Reported measurements

ZrO2 (cubic fluorite, Fm-3m, Z = 4, 2673 K) by measurement -> volume of the conventional unit cell 146 Å³
Cr2AgBiO8 (I-4, Z = 2, diffraction) by measurement -> volume of the conventional unit cell 310 Å³
K2OsBr6 (Fm-3m, Z = 4, diffraction) by measurement -> volume of the conventional unit cell 1090 Å³
La2Ni7 (hexagonal Ce2Ni7 type, P63/mmc, Z = 4, 300 K, diffraction) by measurement -> volume of the conventional unit cell 548 Å³
Sc5Co4Si10 (P4/mbm, 38 atoms per cell, diffraction) by measurement -> volume of the conventional unit cell 568 Å³
CaGaN (P4/nmm, Z = 2, diffraction) by measurement -> volume of the conventional unit cell 96 Å³
CsMnPO3F3 (C2221, 72 atoms per cell, 293 K, diffraction) by measurement -> volume of the conventional unit cell 1140 Å³
CeIn3 (Pm-3m, Z = 1) by measurement -> volume of the conventional unit cell 103 Å³
Cs4U2V2O13 (Pmmn, 42 atoms per cell, diffraction) by measurement -> volume of the conventional unit cell 813 Å³
BaNiO3 (P63mc, 10 atoms per cell, diffraction) by measurement -> volume of the conventional unit cell 132 Å³
BaDy2CuO5 (Pnma, Z = 4, diffraction) by measurement -> volume of the conventional unit cell 494 Å³
AgInTe2 (I-42d, 16 atoms per cell) by measurement -> volume of the conventional unit cell 518 Å³
Cd (hcp, P63/mmc, 2 atoms per cell, 293 K) by measurement -> volume of the conventional unit cell 43 Å³
Lu2CdSe4 (Fd-3m, 56 atoms per cell, experimental value from ICSD) by measurement -> volume of the conventional unit cell 1530 Å³
FeSb2S4 (orthorhombic berthierite, Pnma, Z = 4, Pnma setting, powder XRD) by measurement -> volume of the conventional unit cell 606 Å³
Al2O3 (hexagonal, R-3c, hexagonal axes, Z = 6, single crystal) by measurement -> volume of the conventional unit cell 256 Å³